AlHg2NaBr6 [P1] | a learned potential, harmonic, on a structure that the potential relaxed and DFT didn't | lowest optical phonon at Γ (negative if imaginary) by a learned potential 26 cm⁻¹ | highest phonon at Γ without the LO shift by a learned potential 417 cm⁻¹ | lowest phonon among the waves that double the cell (negative if imaginary) by a learned potential 8 cm⁻¹ | most imaginary phonon (negative, or 0 if there is none) by a learned potential 0 cm⁻¹ | top of the phonon spectrum by a learned potential 430 cm⁻¹ | mean phonon frequency by a learned potential 122 cm⁻¹
Mo2NiO6 [P42/mnm], j: 0.2, double counting: following, kelvin: 600 | PBEsol+DMFT at 600 K with J = 0.2 eV, paramagnetic | paramagnet's gap by DMFT 0.0 eV | mass enhancement by DMFT 3.3 | electronic heat capacity coefficient γ by DMFT, per formula unit 52.3 mJ/(mol K²) | paramagnet's largest lasting local moment along one axis by DMFT 1.3 μB | largest instantaneous local moment along one axis by DMFT 1.58 μB
CdNi2B2 [Cmmm] | r2SCAN | bulk modulus 168 GPa
GeCl3 [R-3] | HSE06 | computed least direct gap 4.54 eV
VTi2CN2 [I4mm] | PET-OMat-S (machine-learned potential) | lowest optical phonon at the zone centre (negative if imaginary) 191.8 cm⁻¹
ordered Sc0.5In0.5N [R3m], pressurized to 2.5 GPa | PBEsol | volume 14.6 Å³ per atom
Ni2LaSi2 [I4/mmm] | PBE (remark: doubtful: it includes the strain energy of another functional's geometry) | energy of formation -0.74 eV per atom
Sc2ON [Pmmn] | r2SCAN | volume 11.2 Å³ per atom
zinc-blende GaP, (110) slab, t_film = 15.4 Å | PBEsol | surface ionization energy 5.29 eV [measured: surface ionisation energy 6.01 eV ((110) face)]
Ni6PtMn [P4/mmm], uniaxial strain ∥ [110]: +2%, transverse dimensions constant | PBEsol | density of states within about 0.2 eV of the Fermi level 1.563 states/eV per atom | spin polarisation near the Fermi level -36.60 % | largest spin moment on one atom 3.177 μB | energy relative to the unstrained cell 4.859 meV/atom | uniaxial stress, positive in tension 6.755 GPa
S8N4F8 [I-4] | r2SCAN+D4 | density 2.30 g/cm³ | energy above competing phases 475 meV/atom
ordered Sn0.125Si0.875 [Pm] | GFN1-xTB (tight binding) | lowest optical phonon at the zone centre (negative if imaginary) 42.48 cm⁻¹
BiPtGd [F-43m] | RPBE | largest spin moment on one atom 7.048 μB [measured: ordered moment 7.6 μB (half-Heusler (MgAgAs type), for Gd, 0 K, neutron powder diffraction)]
InNi2La [Pmma] | r2SCAN | density 7.97 g/cm³ | cohesive energy 4.33 eV/atom | states at Fermi level 0.52 per eV per atom
Mo2Lu2O7 [I41/a] | r2SCAN+U | spin polarisation of a current along its best direction 0.0 % | largest altermagnetic splitting 0.00 eV | mean altermagnetic splitting 0.000 eV
rock-salt PbSe | LDA | volume 27.5 Å³ per atom [measured: volume 28.45 Å³/atom (120 K, diffraction)]
NbPS [Immm], neutral P monovacancy (VP), 30-atom supercell | r2SCAN (remark: doubtful) | density of states within about 0.4 eV of the Fermi level 0.463 states/eV per atom
ilmenite-type ZnSiO3 [R-3] | r2SCAN | bulk modulus 215 GPa [measured: bulk modulus 216 GPa (ilmenite, static compression XRD)]
Li4NCl [R-3m] | r2SCAN | density 1.71 g/cm³ | energy above competing phases -10 meV/atom | cohesive energy 3.07 eV/atom
Sn3ZnO4 [Pmm2], sheet, 2 layers | LDA (remark: doubtful) | surface electron affinity 2.90 eV
brucite MgH2O2, pressurized to 3 GPa | GW (G0W0 from PBE) | computed band gap 7.88 eV
CaTaN2 [R-3m] | PBEsol | rise of pressure for each kelvin at fixed volume and 300 K by PBEsol 5.41 MPa/K
cubic BAs [F-43m] | r2SCAN | volume 13.7 Å³ per atom [measured: volume 13.63 Å³/atom (diffraction)]
AgLiSb2 [P4/nmm] | PBEsol | volume 21.4 Å³ per atom
Ti2PbSrO6 [Pmm2] | PBE | static permittivity 25.6 [measured: Ti2PbSrO6 (alloy, P4mm): static permittivity 813 (298 K, dielectric measurement at 100 Hz)]
Tl3SbTe3 [R3m] | r2SCAN+rVV10 | net moment 0.00 μB per atom
Ge2Al2Te5 [P-3m1], +1.2% biaxial strain in the (0001) plane | rev-vdW-DF2 (remark: doubtful) | density of states within about 0.2 eV of the Fermi level 0.106 states/eV per atom
tetragonal LaC2 [I4/mmm] | LDA | density of states within about 0.2 eV of the Fermi level 0.292 states/eV per atom | mean Fermi velocity 8.605 10⁵ m/s
Al2CuRu [P4/mmm] | PBE+D2 | density of states within about 0.2 eV of the Fermi level 0.298 states/eV per atom | mean Fermi velocity 6.608 10⁵ m/s
Pb3Pd5Ba [Cmcm], spin-restricted | r2SCAN | density 10.36 g/cm³ | cohesive energy 3.87 eV/atom | states at Fermi level 0.44 per eV per atom
PbBeO4H4 [P21], compare: mixture | LDA against the same mixture | energy in LDA above the mixture of its competing phases 45 meV per atom
Mo2NaO6 [Fm-3m] | r2SCAN | energy of formation -2.14 eV per atom